When Sn3IrF3 (space group R-3c) is calculated with r²SCAN, the mean atomic volume is 19.0 Å3/atom.

When CsRbCu2SSe (space group Cm) (periodic 2/2 multilayer) is calculated with HSE06, the mean atomic volume is 34.4 Å3/atom.

When In3BSb4 (space group I-42m) is calculated with MACE-MPA-0 (machine-learned potential), the mean atomic volume is 30.9 Å3/atom.

When Mg2CuAlSe4 (space group I-4) (P = 6 GPa) is calculated with r²SCAN, the mean atomic volume is 21.9 Å3/atom.

When CaLaAgGa (space group F-43m) is calculated with LDA, the mean atomic volume is 24.1 Å3/atom.

When Y2AgAl (space group P4/mmm) is calculated with r²SCAN, the mean atomic volume is 23.8 Å3/atom.

We ran r²SCAN on Ag8Cd15PdAl8O32 (space group C2) and found that its mean atomic volume is 14.2 Å3/atom.

When BeB12C2 (space group R-3m) (nonmagnetic calculation) is calculated with r²SCAN, the mean atomic volume is 7.4 Å3/atom.

When AuCuIn2Sn4 (space group P3m1) is calculated with BEEF-vdW, the mean atomic volume is 26.7 Å3/atom.

We ran PET-OMat-S (machine-learned potential) on CrSi2-type VGe2 and found that its mean atomic volume is 14.9 Å3/atom.

When Sr2ScPt4Ga3 (space group P-4m2) is calculated with SevenNet-l3i5 (machine-learned potential), the mean atomic volume is 20.9 Å3/atom.

We ran PET-MAD-S 1.6 (machine-learned potential) on Mg3In2P4 (space group C2/c) (P = 6 GPa) and found that its mean atomic volume is 20.7 Å3/atom.

When CoPd2ZrO6 (space group C2/c) is calculated with r²SCAN+U, the mean atomic volume is 11.5 Å3/atom.

When Ba3Cu6SiGe2 (space group C2/m) ((001) plane strained biaxially by +1.5%) is calculated with PBEsol, the mean atomic volume is 21.6 Å3/atom.

When Fr2NaCoF6 (space group C2/m) is calculated with r²SCAN+U, the mean atomic volume is 17.7 Å3/atom.

When alpha-Bi2SeO5 (space group Aem2) ((001) plane strained biaxially by +4.5%) is calculated with SevenNet-l3i5+D3(BJ) (machine-learned potential), the mean atomic volume is 17.0 Å3/atom. In the lab, unstrained Bi2SeO5 (Aem2) shows a volume of 15.91 Å³/atom (293 K, diffraction).

When InS (space group I4/mmm) is calculated with r²SCAN+rVV10, the mean atomic volume is 22.0 Å3/atom. When InS (Pnnm) is measured, the volume is 23.29 Å³/atom (diffraction).

When LiNO3 (space group R-3c) is calculated with r²SCAN, the mean atomic volume is 9.4 Å3/atom.

We ran MEAM (force field) on 33R-SiC ((0001) plane strained biaxially by -1.5%) and found that its mean atomic volume is 10.1 Å3/atom. In the lab, unstrained SiC (P3m1) shows a volume of 10.33 Å³/atom (diffraction).

When Mg4Rh3 (space group I4/mmm) is calculated with r²SCAN, the mean atomic volume is 15.7 Å3/atom.

We ran r²SCAN on MnPt2 (space group I4_1/amd) and found that its mean atomic volume is 14.9 Å3/atom.

When Ta4ZnGe (space group P4/mcc) is calculated with r²SCAN, the mean atomic volume is 16.6 Å3/atom.

When Zr2InAs (space group R3m) is calculated with mBEEF, the mean atomic volume is 22.1 Å3/atom.

When Y2Ru2Zn (space group Immm) is calculated with HSE06, the mean atomic volume is 19.8 Å3/atom.

We ran PBEsol on Sc2SiSe (space group R-3m) and found that its mean atomic volume is 19.8 Å3/atom.

We ran r²SCAN+rVV10 on AgCuGa4 (space group P4/mmm) and found that its mean atomic volume is 17.2 Å3/atom.

We ran r²SCAN+rVV10 on Ca8As5S (space group I-4) and found that its mean atomic volume is 24.6 Å3/atom.

We ran r²SCAN+U on Fe2MoO6 (space group Pbcn) and found that its mean atomic volume is 12.4 Å3/atom.

We ran r²SCAN+D3(BJ) on LuHBrI (space group P-3m1) (P-3m1 order with 25% unlike pairs) and found that its mean atomic volume is 23.2 Å3/atom.

We ran r²SCAN on CaPtSi (space group P2_13) and found that its mean atomic volume is 21.3 Å3/atom.

We ran HISS on LaTa2Ru3 (space group P4/mmm) and found that its mean atomic volume is 17.8 Å3/atom.

When LaMg4In2 (space group P42/mnm) is calculated with r²SCAN, the mean atomic volume is 25.4 Å3/atom.